Calculated properties

1. Ba5SrGa4 (C2/m): r2SCAN net magnetization 0.13 μ_B/atom
2. Cu2PtO5 (C2/c): r2SCAN shear modulus μ 73.9 GPa, Young's modulus of elasticity 195 GPa, Poisson ratio (ν) 0.32, crystallographic density D_x 8.15 g/cm³, hydrostatic bulk modulus 180 GPa, elastic anisotropy (universal index) 0.47
3. AuGeS (Pmn21), at 300 K: r2SCAN (remark: metallic, and in good metals electrons carry most of the heat; the lattice part leaves out scattering by electrons, so may be too high) phononic part of the thermal conductivity for heat flow along the crystallographic a axis 3.4 W/m-K, b-axis lattice thermal conductivity 2.4 W/m-K, κ_L along c 3.8 W/m-K
4. monoclinic LaCrSbO6 (Cc, no. 9): r2SCAN+U and HSE06 second-order elastic constant C44 56.5 GPa, second-order elastic constant C55 52.4 GPa, second-order elastic constant C66 71.0 GPa, second-order elastic constant C15 -26.0 GPa, second-order elastic constant C25 27.5 GPa, second-order elastic constant C35 2.8 GPa
5. Ba2AlNbO6 (Fm-3m), Ti on Nb's site: r2SCAN with HSE06 band edges number of singly occupied orbitals in the +1 charge state 0.00, number of singly occupied orbitals in the 0 charge state 1, number of singly occupied orbitals in the -1 charge state 0.00
6. tetragonal CuAuGa2S4 (I-4, no. 82): HLE17 calculated minimum direct band gap 1.247 eV
7. orthorhombic Au2InGaTe4 (I222, no. 23), temperature: 600, bands: hse06, carriers: holes, doping: 19: strained cells' stresses (r2SCAN) longitudinal modulus used as AMSET input 31 GPa
8. tetragonal SrYMg2 (P4/mmm, no. 123): r2SCAN average net Bader charge per Sr atom 1.14 e, average net Bader charge per Y atom 0.89 e, average net Bader charge per Mg atom -1.02 e
9. LiScPdGe (F-43m), at 300 K: r2SCAN median mean free path of heat-carrying phonons 35 nm, median speed of heat-carrying phonons 2.6 km/s, median phonon lifetime (heat-carrying modes) 10 ps
10. tetragonal Cs4RbI5 (I4/mmm, no. 139): r2SCAN+rVV10 shortest Rb–I distance 3.69 angstrom, shortest Cs–I distance 3.77 angstrom
11. rhombohedral Cu3Si2 (10-11) surface (R-3m, no. 166), 9.3 Å thick layer: r2SCAN+D4 surface energy 1.47 J/m²
12. KAgF3 (Pnma): r2SCAN (remark: without LO-TO splitting) top zone-centre optical mode 457 1/cm [experiment: highest zone-centre phonon 464 cm⁻¹ (powder, 123 K, Raman)]
13. cubic Mg2Pd6B (Fm-3m, no. 225): r2SCAN ΔE_f -0.61 eV atom⁻¹
14. orthorhombic Ca2FeCrO5 (Pnma, no. 62): r2SCAN+U avg. Bader vol. (Ca) 11.5 Å³, avg. Bader vol. (Fe) 10.0 Å³, avg. Bader vol. (Cr) 7.5 Å³, avg. Bader vol. (O) 13.8 Å³
15. orthorhombic Pd4Ge (Cmmm, no. 65): r2SCAN shortest Pd–Ge distance 2.47 angstrom
16. YPt6Ge (P4/mmm): r2SCAN CIE L* 79, CIE 1976 a* coordinate 1, colour coordinate b* -2, colour coordinate C* (CIELAB) 2
17. trigonal Cs3K2CeF9 (P-3m1, no. 164): r2SCAN Ce 4f electron count per atom (filled states) 0.8, occupied Ce 4f band centre relative to the VBM -2.60 eV, F 2p electron count per atom (filled states) 5.6, occupied F 2p band centre relative to the VBM -1.91 eV
18. monoclinic RbTaO3 (C2/m, no. 12), substitutional Cl on the O site (Cl(O)), Wyckoff 4i, at 0.33 0 0.91 in direct coordinates: r2SCAN with HSE06 band edges (+/0) CTL above the VBM 4.25 eV, (+/0) CTL below the CBM 0.88 eV
19. trigonal Rh2In2Sn (P-3m1, no. 164), (0001) plane strained biaxially by +3%, remaining dimensions unchanged: mBEEF density of states within about 0.2 eV of the Fermi energy 0.468 states/eV per atom, energy relative to the unstrained structure 31.05 meV atom⁻¹, average of the two in-plane principal stresses (tension taken as positive) 8.582 GPa
20. trigonal Cs2MnCdBr6 (P-3m1, no. 164), periodic 1/1 multilayer: HSE06 calculated band gap E_g 3.96 eV
21. a-Al2O3–4H-SiC(0001) interface: r2SCAN with hybrid band edges (remark: a learned potential made the glass; this method failed its lab check) hole barrier height 2.96 eV, internal photoemission barrier 4.15 eV
22. tetragonal Sr2MgCu4Ge3 (P-4m2, no. 115): r2SCAN second-order elastic constant C11 137 GPa, second-order elastic constant C12 26.5 GPa, second-order elastic constant C13 55.4 GPa, second-order elastic constant C33 109 GPa, second-order elastic constant C44 40.2 GPa, second-order elastic constant C66 32.6 GPa
23. tetragonal LuBi2O4I (P4/mmm, no. 123): r2SCAN + SOC n_i at 900 K 1.7e+16 cm⁻³
24. Sr2YGeS5 (Cmc21): r2SCAN ΔE_f -1.85 eV atom⁻¹